Simulation summary

thenardite-type Ag$_{2}$O$_{4}$S by r2SCAN meta-GGA => calculated direct gap E$_{g}$^dir 1.95 eV
IrO$_{6}$Sr$_{3}$ in P1 by r2SCAN meta-GGA => calculated direct gap E$_{g}$^dir 0.77 eV, calculated E$_{g}$^SOC 0.58 eV
Ca$_{3}$In$_{2}$O$_{6}$ in Pmc2$_{1}$ by r2SCAN meta-GGA => calculated direct gap E$_{g}$^dir 2.83 eV
Li$_{6}$NaO$_{6}$Ta in R$\bar{3}$m by HSE06 hybrid DFT => calculated direct gap E$_{g}$^dir 5.50 eV, calculated E$_{g}$^SOC 5.50 eV, calculated smallest direct gap including spin–orbit coupling (SOC) 5.50 eV
TaHTe2 in R3m by HSE06 hybrid DFT => calculated direct gap E$_{g}$^dir 2.32 eV, calculated E$_{g}$^SOC 1.53 eV, calculated smallest direct gap including spin–orbit coupling (SOC) 2.06 eV
NaCu2CmF8 in I422 by HSE06 hybrid DFT => calculated direct gap E$_{g}$^dir 4.64 eV, calculated E$_{g}$^SOC 3.99 eV
B$_{12}$BeC$_{2}$ in R$\bar{3}$m by r2SCAN meta-GGA => calculated direct gap E$_{g}$^dir 0.44 eV
Si3As2O9 in P63/m by HSE06+D3 => calculated direct gap E$_{g}$^dir 6.68 eV, D$_{calc}$ 3.43 g cm⁻³, energy relative to competing phases 28 meV per atom
C$_{5}$IMnO$_{5}$ in Cmcm by HSE06 hybrid DFT => calculated direct gap E$_{g}$^dir 3.84 eV, calculated E$_{g}$^SOC 3.51 eV, calculated smallest direct gap including spin–orbit coupling (SOC) 3.57 eV
B$_{6}$O$_{12}$SeZn$_{4}$ in I$\bar{4}$3m by GW (G₀W₀@r²SCAN) => calculated direct gap E$_{g}$^dir 7.21 eV, QP weight at the VBM 0.82, quasi-particle pole strength at the conduction band bottom 0.85, calculated E$_{g}$^SOC 7.17 eV, calculated smallest direct gap including spin–orbit coupling (SOC) 7.17 eV; vs lab value: band gap = 4.42 eV (optical)
elpasolite AgBiBr$_{6}$Cs$_{2}$, on the r2SCAN+rVV10 structure by PBE0 => calculated direct gap E$_{g}$^dir 3.85 eV; vs lab value: AgBiBr6Cs2 (Fm-3m): smallest direct gap = 2.5 eV (film, optical absorption)
Cs2AmCl8 in C2/m by HSE06 hybrid DFT => calculated direct gap E$_{g}$^dir 2.14 eV